{"compound": "lithium metasilicate", "space_group": "No. 36", "method": "HSE06+D3", "calculated E_gap [eV]": 7.4}
{"compound": "HgIn4Se3", "space_group": "Pmn21", "method": "HSE06", "calculated E_gap [eV]": 0.1}
{"compound": "InSbSe", "space_group": "No. 62", "method": "HSE06", "calculated E_gap [eV]": 1.4}
{"compound": "Ba₇YF₁₇", "space_group": "No. 216", "method": "HSE06", "calculated E_gap [eV]": 8.2}
{"compound": "Mg₂Ni₃O₈", "space_group": "No. 12", "method": "B3PW91", "calculated E_gap [eV]": 2.8}
{"compound": "Y6RhS4", "space_group": "Cmcm", "method": "HSE06", "calculated E_gap [eV]": 0.0}
{"compound": "YVO₂(SeO₃)₂", "space_group": "No. 39", "method": "HSE06+D3", "calculated E_gap [eV]": 2.7, "experiment": "band gap 2.7 eV (powder, UV-vis diffuse reflectance)"}
{"compound": "Rb₁₀Cu₂Cd₃Sn₃Sb₂", "space_group": "No. 63", "method": "r2SCAN", "calculated E_gap [eV]": 0.4}
{"compound": "Y₂Ni₉Al", "space_group": "No. 65", "method": "r2SCAN", "calculated E_gap [eV]": 0.0}
{"compound": "CaCdFeF₆", "space_group": "No. 102", "method": "HSE06", "calculated E_gap [eV]": 2.7}
{"compound": "VNbTaO₆", "space_group": "No. 102", "system": "magnetic moments reversed on every other (001) plane", "method": "AM05", "calculated E_gap [eV]": 0.0}
{"compound": "Fr₂PdF₅", "space_group": "No. 123", "method": "r2SCAN+rVV10", "calculated E_gap [eV]": 0.0}